Computed values

fluorite-type barium dichloride by DFT (PBEsol) => volume 32 Å³ per atom [experimental value: volume = 32.95 Å³/atom (diffraction)]
Ag2ClBr (space group P3m1) by GFN1-xTB (tight binding) => volume 30 Å³ per atom